Computed values

crystal  space group  system  theory  remark  result  measured
Ti5Si3 on β-Ga2O3(001)  -  -  DFT-r2SCAN  -  interface energy -1.15 J/m2  -
diarsenic triselenide (As₂Se₃)  #12  oxygen atom occupying a selenium lattice site, 4i, frac. coords. 0.27 0 0.33, growth conditions minimizing the defect's E_form  r²SCAN+rVV10 with HSE06 band edges  -  defect formation energy at mid-gap 0.80 eV  -
Ag₄IBr₃  #121  -  DFT-HSE06  -  calculated VBM–CBM gap 2.39 eV  AgBr0.75I0.25 (alloy, Fm-3m): band gap = 2.45 eV (4.2 K, analysis of the indirect optical absorption edge)
Zr4BN  Cmmm  dilute Cu solute  DFT-r2SCAN  -  Cu solution enthalpy 1.20 eV; Cu solution enthalpy at saturation 1.80 eV; change in crystal volume on incorporating a single copper impurity 10.3 Å^3; solution enthalpy difference (at saturation minus from the element) 0.60 eV  -
AlCu₂Ba₂  #166  -  r²SCAN+rVV10  -  plasma frequency 3.73 eV; Fermi velocity vF (rms) 5.68 ×10⁵ m/s; resistivity–mean free path product (ρλ) 22.1 ×10⁻¹⁶ Ω m²; minimum plasma frequency 2.25 eV; ωp,max 4.28 eV; product of bulk resistivity and mean free path (ρ0λ) along the optimal axis 17.8 ×10⁻¹⁶ Ω m²  -
β-Si3N4  P63/m  Al on Si's site next to a vacancy of N  DFT-HSE06  -  E_bind for Al(Si)⁻¹ + Va(N)⁺³ ⇌ (Al(Si)-Va(N))⁺² (energy cost of separating the pair) 2.25 eV; E_bind for Al(Si)⁻¹ + Va(N)⁺¹ ⇌ (Al(Si)-Va(N))⁰ (energy cost of separating the pair) 1.45 eV; E_bind for Al(Si)⁻¹ + Va(N)⁰ ⇌ (Al(Si)-Va(N))⁻¹ (energy cost of separating the pair) 0.73 eV; E_bind for Al(Si)⁻¹ + Va(N)⁻¹ ⇌ (Al(Si)-Va(N))⁻² (energy cost of separating the pair) -0.19 eV  -
tetragonal Mo5Si3  I4/mcm  -  r²SCAN-L  -  enthalpy of formation -0.33 eV/atom  formation enthalpy = -285 kJ/mol, or -0.369 eV/atom (298 K)
CsKAgI3  P21/m  -  r²SCAN+rVV10  -  energy above the hull (EAH) 27 meV/atom; cohesive energy of the solid 2.77 eV/atom; density 4.19 g/cm³; formation energy with SOC -1.219 eV/atom  -
C₄H₆CdClN₃O₃S  #2  -  DFT-HSE06  -  calculated VBM–CBM gap 6.28 eV  -
HgPuV2O8  C2/m  -  DFT-r2SCAN  -  total magnetic moment per atom 0.33 μB/atom  -
(110)-oriented Tl₃NaSe₄ surface  #124  -  DFT-r2SCAN  -  surface ionization energy 4.82 eV  -
BaCu2(AsO4)2  P21/c  at 300 K  DFT-r2SCAN  -  median MFP of heat-carrying phonons 7.2 nm; median speed of heat-carrying phonons 2.1 km s⁻¹; median τ of heat-carrying phonons 3.2 ps  -
Mo₁₂Zn₁₁CuO₄₈  #1  -  r²SCAN+U  -  energy above the hull (EAH) 6 meV/atom; density 4.34 g/cm³  -
MoNi9Si2  P4/mmm  -  DFT-r2SCAN  -  plasma frequency 2.53 eV; Fermi velocity vF (rms) 1.99 ×10⁵ m/s; resistivity–mean free path product (ρλ) 16.6 ×10⁻¹⁶ Ω m²; minimum plasma frequency 1.54 eV; ωp,max 2.91 eV; product of bulk resistivity and mean free path (ρ0λ) along the optimal axis 12.9 ×10⁻¹⁶ Ω m²  -
HfIrAl  Pnma  -  DFT-r2SCAN  metallic, and in good metals electrons carry most of the heat  K/μ 4.37; longitudinal elastic wave velocity (vl) 4.23 km s⁻¹; transverse speed of sound 1.77 km s⁻¹; average elastic wave velocity vm 2.00 km s⁻¹; Debye temperature 232 K; minimum lattice thermal conductivity 0.65 W/(m·K)  -
FeCoSi  Pnma  +1.2% biaxial strain in the (010) plane  DFT-PBEsol  -  DOS within ~0.4 eV of EF 1.130 states/eV per atom; near-EF spin polarization -31.16 %; maximum spin magnetic moment on a single atom 1.565 Bohr magnetons; strain energy Es 3.094 meV/atom; mean in-plane stress σ∥ (positive = tensile) 3.864 GPa  -
manganese monogermanide (MnGe)  #194  -  DFT-r2SCAN  -  abs. cross section per particle volume (small sphere in water, 400–700 nm) 17 μm²/μm³; abs. cross section per particle volume (small sphere in water, 700–1350 nm) 6.6 μm²/μm³  -
wurtzite-stannite CZGeS  -  at 600 kelvin  DFT-r2SCAN  -  third- to second-order force ratio F3/F2 in percent at classical thermal displacements 30; four-phonon percentage of the total scattering rate of heat-carrying phonons 23; tunnelling contribution as a percentage of thermal conductivity 6  -
Li3GeF7  Cm  -  DFT-r2SCAN  -  average volume per atom 11.5 Å³/atom  -
AuLuO₂  #166  -  DFT-r2SCAN  -  electron effective mass m* 0.61 m₀  -
PdCuP₂O₇  #15  -  r²SCAN+U  -  Bader volume averaged over Cu sites 10.7 Å^3; Bader volume averaged over Pd sites 17.9 Å^3; Bader volume averaged over P sites 2.8 Å^3; Bader volume averaged over O sites 14.3 Å^3  -
(11-20)-oriented Y₂TeS surface  #160  9.9 Å thick film  MS-PBEl  -  DOS within ~0.2 eV of EF 0.651 states/eV per atom  -
Y₆Si₂Te₃Se  #12  -  r²SCAN+rVV10  -  absorptive part of the interband relative permittivity at 3 eV 7.1; absorptive part of the interband relative permittivity at 5 eV 9.2  -
a-Si–C (45 at.% Si and 55 at.% C, 2.660 g/cm3)  -  -  r²SCAN+rVV10  a learned potential made the glass; the glass is under strong stress; this method failed its lab check; its conductivities tend to be low  κAF at 300 K 1.39 W/(m·K); Dth at 300 K 0.675 mm²/s  -